{"formula": "TaAu₃S₄", "sg": "P4̄3m", "xc": "DFT-r2SCAN", "bulk modulus [GPa]": 37}
{"formula": "V2Cr6Mn", "sg": "C2/m", "xc": "DFT-r2SCAN", "bulk modulus [GPa]": 112}
{"formula": "ordered EuGa₀.₅Al₀.₅", "sg": "R3m", "xc": "HSE06+D3(BJ)", "bulk modulus [GPa]": 19}
{"formula": "AuHf₆As₂", "sg": "P6̄2m", "xc": "DFT-PBEsol", "bulk modulus [GPa]": 146}
{"formula": "Fe₂Ba₃Ge₄O₁₄", "sg": "C2", "xc": "r²SCAN+U", "bulk modulus [GPa]": 91}
{"formula": "SnY₄Te₃", "sg": "Cmmm", "xc": "r²SCAN+rVV10", "bulk modulus [GPa]": 63}
{"formula": "Hf₃ScN₂", "sg": "P3̄m1", "xc": "DFT-r2SCAN", "bulk modulus [GPa]": 158}
{"formula": "AgPt₄MgSb", "sg": "P4/mmm", "xc": "DFT-PBEsol", "bulk modulus [GPa]": 173}
{"formula": "Bi₂Sc₄O", "sg": "I4/mmm", "xc": "DFT-r2SCAN", "bulk modulus [GPa]": 80}
{"formula": "LaBiInS4Cl", "sg": "Cm", "xc": "MACE-MPA-0+D3(BJ) (machine-learned potential)", "bulk modulus [GPa]": 56}
{"formula": "BiSc2MoO8", "sg": "Cmmm", "xc": "DFT-r2SCAN", "bulk modulus [GPa]": 171}
{"formula": "chalcopyrite ZGP", "sg": "I4̄2d", "xc": "DFT-r2SCAN", "bulk modulus [GPa]": 84, "experimental value": "bulk modulus = 79 GPa (energy-dispersive x-ray diffraction in a diamond anvil cell)"}
{"formula": "Zn₃Ag₂Ca₂", "sg": "C2/m", "xc": "DFT-r2SCAN", "bulk modulus [GPa]": 56}
{"formula": "lutetium dioxycarbonate", "sg": "Cmcm", "xc": "DFT-r2SCAN", "bulk modulus [GPa]": 151}
{"formula": "Cr₅GaSe₈", "sg": "F4̄3m", "xc": "DFT-r2SCAN", "bulk modulus [GPa]": 76}
{"formula": "Cu2SiP2", "sg": "I-42d", "xc": "PET-OMAD-S (machine-learned potential)", "bulk modulus [GPa]": 113}
{"formula": "ordered Hf₀.₅Zr₀.₅IrCoIn", "sg": "P4̄m2", "xc": "DFT-PBEsol", "bulk modulus [GPa]": 190}
{"formula": "Al₄AuCo₃", "sg": "P3m1", "xc": "rVV10", "bulk modulus [GPa]": 121}
{"formula": "RhNiTeO₆", "sg": "P4₂nm", "xc": "r²SCAN+U", "bulk modulus [GPa]": 213}
{"formula": "ScTlF₆", "sg": "R3̄", "xc": "DFT-PBEsol", "bulk modulus [GPa]": 7}
{"formula": "Ta6O7", "sg": "Fm-3m", "xc": "DFT-r2SCAN", "bulk modulus [GPa]": 267}
{"formula": "Co₂Mg", "sg": "Fd3̄m", "xc": "DFT-PBEsol", "bulk modulus [GPa]": 138}
{"formula": "GaIn₁₃MnMgLiAs₁₆", "sg": "C2", "xc": "r²SCAN+rVV10", "bulk modulus [GPa]": 59}
{"formula": "AuScO₂", "sg": "R3̄m", "xc": "DFT-r2SCAN", "bulk modulus [GPa]": 149}